First-principles data

Compound; Space group; Method; Result; measured
AlRhRuSc; F-43m, No. 216; r²SCAN; "energy above hull 26 meV/atom; cohesive energy 5.74 eV/atom; states at Fermi level 0.58 per eV per atom; unenhanced Sommerfeld coefficient 5.44 mJ/(mol K²); density 7.76 g/cm³"; -
CrV2Si6; C222, No. 21; r²SCAN; "energy above hull 16 meV/atom; cohesive energy 4.92 eV/atom; states at Fermi level 0.22 per eV per atom; unenhanced Sommerfeld coefficient 4.68 mJ/(mol K²); density 4.85 g/cm³"; -
InPd2La6; Immm, No. 71; r²SCAN; "energy above hull 28 meV/atom; cohesive energy 4.33 eV/atom; states at Fermi level 0.85 per eV per atom; unenhanced Sommerfeld coefficient 18.09 mJ/(mol K²); density 6.77 g/cm³"; -
AlMnCrW; F-43m, No. 216; r²SCAN; "energy above hull 128 meV/atom; cohesive energy 4.60 eV/atom; states at Fermi level 0.74 per eV per atom; unenhanced Sommerfeld coefficient 7.00 mJ/(mol K²); density 10.08 g/cm³; formation energy with spin-orbit coupling -0.026 eV/atom"; -
Y5SiTe4; I4/m; r2SCAN+rVV10; "energy above hull 17 meV/atom; cohesive energy 5.16 eV/atom; states at Fermi level 0.48 per eV per atom; unenhanced Sommerfeld coefficient 11.2 mJ/(mol K²); density 5.78 g/cm³; formation energy with spin-orbit coupling -1.498 eV/atom"; -
Ag8Si; I4/mmm, No. 139; r²SCAN; "energy above hull 99 meV/atom; cohesive energy 2.97 eV/atom; states at Fermi level 0.27 per eV per atom; unenhanced Sommerfeld coefficient 5.67 mJ/(mol K²); density 9.68 g/cm³"; -
InZn3Ba4; I4/mmm, No. 139; r²SCAN; "energy above hull 51 meV/atom; cohesive energy 2.12 eV/atom; states at Fermi level 0.72 per eV per atom; unenhanced Sommerfeld coefficient 13.60 mJ/(mol K²); density 5.05 g/cm³"; -
CaRhCu4; F-43m; r²SCAN; "energy above hull 95 meV/atom; cohesive energy 3.93 eV/atom; states at Fermi level 0.39 per eV per atom; unenhanced Sommerfeld coefficient 5.52 mJ/(mol K²); density 7.81 g/cm³"; -
Cu5Mg7Ca; Imm2, No. 44; r²SCAN; "energy above hull 50 meV/atom; cohesive energy 2.64 eV/atom; states at Fermi level 0.38 per eV per atom; unenhanced Sommerfeld coefficient 11.7 mJ/(mol K²); density 3.80 g/cm³"; -
Cu10ScSr; Pmmm, No. 47; r²SCAN; "energy above hull 24 meV/atom; cohesive energy 3.82 eV/atom; states at Fermi level 0.49 per eV per atom; unenhanced Sommerfeld coefficient 14.0 mJ/(mol K²); density 7.26 g/cm³"; -
CuCa2Si2; C2/m, No. 12; r²SCAN; "energy above hull 10 meV/atom; cohesive energy 3.98 eV/atom; states at Fermi level 0.31 per eV per atom; unenhanced Sommerfeld coefficient 3.60 mJ/(mol K²); density 3.25 g/cm³"; -
AuNb2Ti; P4mm, No. 99; r²SCAN; "energy above hull 67 meV/atom; cohesive energy 5.42 eV/atom; states at Fermi level 0.89 per eV per atom; unenhanced Sommerfeld coefficient 8.40 mJ/(mol K²); density 10.24 g/cm³; formation energy with spin-orbit coupling -0.201 eV/atom"; -
Au6SrBa12; Im-3, No. 204; r²SCAN; "energy above hull 32 meV/atom; cohesive energy 2.97 eV/atom; states at Fermi level 0.78 per eV per atom; unenhanced Sommerfeld coefficient 35.0 mJ/(mol K²); density 5.44 g/cm³; formation energy with spin-orbit coupling -0.505 eV/atom"; -
Sn2Cu4Ba; I4/mcm, No. 140; r²SCAN; "energy above hull 72 meV/atom; cohesive energy 3.67 eV/atom; states at Fermi level 0.33 per eV per atom; unenhanced Sommerfeld coefficient 5.46 mJ/(mol K²); density 7.71 g/cm³; formation energy with spin-orbit coupling -0.225 eV/atom"; -
Hf3TiIr12; P4/mmm; r²SCAN; "energy above hull 3 meV/atom; cohesive energy 7.66 eV/atom; states at Fermi level 0.67 per eV per atom; unenhanced Sommerfeld coefficient 25.1 mJ/(mol K²); density 19.92 g/cm³; formation energy with spin-orbit coupling -0.824 eV/atom"; -
IrSrO3; R-3c, No. 167; r²SCAN; "energy above hull 57 meV/atom; cohesive energy 5.28 eV/atom; states at Fermi level 0.37 per eV per atom; unenhanced Sommerfeld coefficient 4.35 mJ/(mol K²); density 8.87 g/cm³; formation energy with spin-orbit coupling -1.822 eV/atom"; IrSrO3 (C2/c): Sommerfeld coefficient 7 mJ/(mol K²) (roughly, from the heat capacity, on a polycrystal)
Sn2Ga2CaSr; P6_3/mmc, No. 194; r²SCAN; "energy above hull 47 meV/atom; cohesive energy 3.27 eV/atom; states at Fermi level 0.24 per eV per atom; unenhanced Sommerfeld coefficient 3.36 mJ/(mol K²); density 5.14 g/cm³; formation energy with spin-orbit coupling -0.592 eV/atom"; -
La8As4PSe3; R-3m, No. 166; r2SCAN+rVV10; "energy above hull 6 meV/atom; cohesive energy 5.66 eV/atom; states at Fermi level 0.35 per eV per atom; unenhanced Sommerfeld coefficient 13.1 mJ/(mol K²); density 6.08 g/cm³"; -
Mo2W3Nb4; P-3m1, No. 164; r²SCAN; "energy above hull 1 meV/atom; cohesive energy 6.86 eV/atom; states at Fermi level 0.50 per eV per atom; unenhanced Sommerfeld coefficient 10.62 mJ/(mol K²); density 12.36 g/cm³; formation energy with spin-orbit coupling -0.083 eV/atom"; -
Pt3ScLa2Si4; P-4m2, No. 115; r²SCAN; "energy above hull 59 meV/atom; cohesive energy 5.90 eV/atom; states at Fermi level 0.40 per eV per atom; unenhanced Sommerfeld coefficient 9.4 mJ/(mol K²); density 8.81 g/cm³; formation energy with spin-orbit coupling -1.133 eV/atom"; -
Np2SrRb3O9; P-3m1, No. 164; r²SCAN; "energy above hull 51 meV/atom; cohesive energy 5.28 eV/atom; states at Fermi level 0.74 per eV per atom; unenhanced Sommerfeld coefficient 26.4 mJ/(mol K²); density 6.32 g/cm³; formation energy with spin-orbit coupling -2.765 eV/atom"; -
Hf2YP3; Immm, No. 71; r²SCAN; "energy above hull 60 meV/atom; cohesive energy 6.02 eV/atom; states at Fermi level 0.32 per eV per atom; unenhanced Sommerfeld coefficient 4.50 mJ/(mol K²); density 7.75 g/cm³; formation energy with spin-orbit coupling -1.518 eV/atom"; -
MnPd3Zn4; P4/mmm; r²SCAN; "energy above hull 22 meV/atom; cohesive energy 3.13 eV/atom; states at Fermi level 0.37 per eV per atom; unenhanced Sommerfeld coefficient 6.88 mJ/(mol K²); density 9.40 g/cm³"; -
Sc4GePTe2; P2/m, No. 10; r²SCAN; "energy above hull 25 meV/atom; cohesive energy 4.87 eV/atom; states at Fermi level 0.33 per eV per atom; unenhanced Sommerfeld coefficient 6.24 mJ/(mol K²); density 4.94 g/cm³; formation energy with spin-orbit coupling -1.381 eV/atom"; -